DFT results

Within DFT (r2SCAN), BaPd5Pb3 in Cmcm is found to have a formation energy of -0.42 eV per atom. Within DFT (r2SCAN), Hᵢ in cubic Laves phase LaMg₂ is found to have a binding energy of one added H atom of 0.45 eV, a volume that one added H atom takes up of 3.0 Å³ and a change of the cell's net moment with one H atom added of 0.00 μB. RbLiBa₂SCl₄ in I4/mcm was studied in DFT (r2SCAN), where its volume equals 29.0 Å³ per atom. Within r²SCAN+U fit to orders, gamma-MnO₂ in C2/m (transition: Curie) is found to have a Curie-Weiss temperature by the fit to orders of -73 K and a magnon bandwidth by the fit to orders of 31 meV. As measured, MnO2 (phase not stated) has a Curie-Weiss temperature of -480 K. hexagonal close-packed Li (+1.5% uniaxial strain parallel to [0001]) was studied in DFT-PBEsol (remark: doubtful: the k-mesh, or the interpolation on it, may be too coarse), where its lattice constant a equals 3.030 Å, its lattice constant c equals 5.153 Å, its mean distance to the nearest neighbour equals 3.030 Å, its shortest distance from Li to its first shell of neighbours equals 3.030 Å, its longest distance from Li to its first shell of neighbours equals 3.115 Å and its mean transverse strain equals -0.083 %. Measurements on unstrained Li (alpha, hcp (Mg type), P63/mmc) find a = 3.111 Å (below 72 K). Within DFT (LDA), Na₃BSe₃ in C2/c is found to have a hole mass (harmonic mean over directions) of 1.267 m_e. Cr2TiO5 in C2/c was studied in DFT (r2SCAN), where its formation energy equals -2.72 eV per atom. Within DFT-PBEsol, cristobalite-type BPO₄ in I-4 (at p = 16 GPa) is found to have a shear modulus (Hill average) of 76.91 GPa, a Young's modulus (Hill average) of 190.3 GPa, an elastic constant C11 of 205.3 GPa, an elastic constant C12 of 13.75 GPa and an elastic constant C13 of 126.0 GPa. ThCu₂Si₂ in I4/mmm was studied in DFT (r2SCAN), where its net magnetic moment equals 0.00 μB per atom. Within HSE06+D3, CdIn2Se4 in R-3m is found to have a theoretical band gap of 0.72 eV. When CdIn2Se4 (phase not stated) is measured, the band gap is 1.55 eV (298 K). Rb₂HfTeO₆ in Fm-3m was studied in DFT (r2SCAN), where its Fröhlich coupling α of the electrons equals 1.74, its binding of the electrons' large polaron equals 127.4 meV, its Fröhlich coupling α of the holes equals 3.86, its binding of the holes' large polaron equals 291.5 meV, its electronic permittivity behind the polarons equals 4.10 and its static permittivity behind the polarons equals 17.9. Within DFT-PBEsol, TiZrN₂ in P-6m2 (at the lattice parameters of HfZrN₂) is found to have a mean distance to the nearest neighbour of 2.248 Å and a mean distance from the Ti site to its 6 nearest neighbours of 2.230 Å. Dy₂MgPd₂ in P4/mbm was studied in DFT (r2SCAN), where its volume equals 21.9 Å³ per atom. KRhBi6 in R-3 was studied in DFT (r2SCAN), where its density equals 9.01 g/cm³, its energy above competing phases equals 163 meV/atom, its cohesive energy equals 2.56 eV/atom and its states at Fermi level equals 0.65 per eV per atom. POBr₉ in P-1 was studied in r²SCAN+D4, where its density equals 3.54 g/cm³. Within DFT-PBE, β-Sn in I4₁/amd (biaxial ε_∥ = -3%, (001) plane) is found to have a lattice constant a of 5.754 Å, a lattice constant c of 3.293 Å, a density of 7.231 g/cm³, a mean distance to the nearest neighbour of 2.992 Å, a shortest distance from Sn to its first shell of neighbours of 2.992 Å and a longest distance from Sn to its first shell of neighbours of 3.293 Å. Measurements on unstrained Sn (β (white, body-centred tetragonal), I41/amd) find a density of 7.29 g/cm³. Measurements on unstrained Sn (β, I41/amd) find a = 5.831, c = 3.182 Å. Sn₂(BF₄)IF₂ in P1 was studied in DD-r²SCANH with spin-orbit coupling, where its excess of the least direct gap over the band gap by DD-r2SCANH equals 0.14 eV. hexagonal La₂O₃ (-0.5% uniaxial strain parallel to [11-20]) was studied in DFT-PBEsol, where its volume equals 15.9 Å³ per atom. Experimentally, unstrained La2O3 (Ia-3) has a volume of 18.62 Å³/atom (diffraction). Within DFT (r2SCAN), NaCo2O4 in Pmmn (remark: the magnetic order is undecided) is found to have a largest atomic moment of 0.39 μB, a magnetisation of 0.00 T, a size of the spin polarisation at Fermi level of 0.0 % and a lead of parallel spins over the best other order of -1 meV per magnetic atom. Experimentally, Na0.5CoO2 (alloy, Pmmn) has an ordered moment of 0.34 μB (for Co, Co1 site (larger moment), low temperature, neutron diffraction). Cs₂ZnCo₂Te₄ in P4₂/nnm (transition: Néel) was studied in r²SCAN+rVV10 fit to orders, where its mean-field Néel temperature by the fit to orders equals 423 K, its Curie-Weiss temperature by the fit to orders equals -581 K, its magnon bandwidth by the fit to orders equals 79 meV and its magnon speed by the fit to orders equals 27.7 km/s. Mg₅Cd₂O₇ in I4/mmm was studied in DFT-PBE, where its theoretical smallest direct gap equals 2.348 eV. Within DFT (r2SCAN), Pa₂HfIn₄ in P4/mbm is found to have a theoretical band gap of 0.00 eV. Within DFT (r2SCAN), AuTl in P4/nmm is found to have a volume of 25.6 Å³ per atom. Within DFT (r2SCAN), VReO6 in P4mm is found to have a density of 5.09 g/cm³, an energy above competing phases of 37 meV/atom and a cohesive energy of 5.63 eV/atom. Within DFT (r2SCAN), RbVCl3 in P63/mmc is found to have a density of 3.12 g/cm³, an energy above competing phases of -45 meV/atom and a cohesive energy of 3.85 eV/atom. Zr₃Pd in I-42m was studied in DFT (r2SCAN), where its net magnetic moment equals 0.00 μB per atom. Sn₂SbPS₆ in Cmc2₁ was studied in r²SCAN+rVV10, where its theoretical band gap equals 0.87 eV. Within a learned potential, quasi-harmonic to first order, on a structure that the potential relaxed and DFT didn't, Mg₂Pd₅ZnB₂ in P4/mbm is found to have a thermal expansion along c at 300 K by a learned potential of 5.1 10⁻⁶/K. Within the Hubbard-I limit (on PBEsol, with multiplets scaled to measurement), EuBO3 in R-3c is found to have a charge-transfer energy from the filled bands to the 4f shell of 3.1 eV and a valence of the lanthanide in the Hubbard-I limit of 3. ZnGeN₂ in R-3m (biaxial ε_∥ = -2.4%, (0001) plane) was studied in PBEsol on HSE06 bands with spin–orbit coupling, where its electron mobility at 300 K (mean over directions) equals 255.8 cm²/(V s), its electron mobility at 300 K (in the strained plane, on average) equals 265.3 cm²/(V s), its electron mobility at 300 K (normal to the strained plane) equals 236.7 cm²/(V s), its hole mobility at 300 K (mean over directions) equals 57.85 cm²/(V s), its hole mobility at 300 K (in the strained plane, on average) equals 69.09 cm²/(V s) and its hole mobility at 300 K (normal to the strained plane) equals 35.38 cm²/(V s). In experiments on ZnGeN2 (phase not stated), the electron mobility is 17 cm²/(V s) (highest obtained, unintentionally n-type, defective film on sapphire). Within optB86b-vdW, Sn₂Sb₂Po₅ in P-3m1 is found to have a net magnetic moment of 0.00 μB per atom. the (10-10) WZ AlAs surface (thickness t = 17.4 Å) was studied in DFT-PBE, where its surface energy equals 0.62 J/m².